{"compound": "VRuRh", "space_group": "P63/mmc", "method": "DFT-r2SCAN", "G [GPa]": 113, "Young's modulus (Y) [GPa]": 299, "negative ratio of transverse to axial strain": 0.32, "ρ [g/cm³]": 10.5, "hydrostatic bulk modulus [GPa]": 277, "universal anisotropic index": 0.27}
{"compound": "ScNiAlN", "space_group": "P4/nmm", "method": "DFT-r2SCAN", "G [GPa]": 60.4, "Young's modulus (Y) [GPa]": 160, "negative ratio of transverse to axial strain": 0.33, "ρ [g/cm³]": 4.69, "hydrostatic bulk modulus [GPa]": 152, "universal anisotropic index": 0.68}
{"compound": "Hf2IrSi2", "space_group": "P4/mbm, no. 127", "method": "DFT-r2SCAN", "G [GPa]": 121, "Young's modulus (Y) [GPa]": 301, "negative ratio of transverse to axial strain": 0.25, "ρ [g/cm³]": 12.4, "hydrostatic bulk modulus [GPa]": 196, "universal anisotropic index": 0.14}
{"compound": "Y2CuAuGe2", "space_group": "P3m1", "method": "DFT-r2SCAN", "G [GPa]": 51.4, "Young's modulus (Y) [GPa]": 131, "negative ratio of transverse to axial strain": 0.27, "ρ [g/cm³]": 8.10, "hydrostatic bulk modulus [GPa]": 90.1, "universal anisotropic index": 0.79}
{"compound": "Zr3Pd2InN", "space_group": "Fd-3m", "method": "DFT-PBEsol", "G [GPa]": 71, "Young's modulus (Y) [GPa]": 186}
{"compound": "Sr2CuGe3", "space_group": "Fmmm, no. 69", "method": "DFT-r2SCAN", "G [GPa]": 45.9, "Young's modulus (Y) [GPa]": 109, "negative ratio of transverse to axial strain": 0.19, "ρ [g/cm³]": 5.29, "hydrostatic bulk modulus [GPa]": 56.5, "universal anisotropic index": 0.40}
{"compound": "B1 SrS", "method": "r2SCAN+rVV10", "G [GPa]": 36.1, "Young's modulus (Y) [GPa]": 88.7, "negative ratio of transverse to axial strain": 0.23, "ρ [g/cm³]": 3.65, "hydrostatic bulk modulus [GPa]": 54.4, "universal anisotropic index": 0.56, "lab value": "density = 3.7 g/cm³ (cubic, 288 K), bulk modulus = 58 GPa (powder)"}
{"compound": "Zr2AuAl", "space_group": "P4/mmm, no. 123", "method": "DFT-r2SCAN", "G [GPa]": 42.8, "Young's modulus (Y) [GPa]": 115, "negative ratio of transverse to axial strain": 0.34, "ρ [g/cm³]": 8.75, "hydrostatic bulk modulus [GPa]": 122, "universal anisotropic index": 3.4}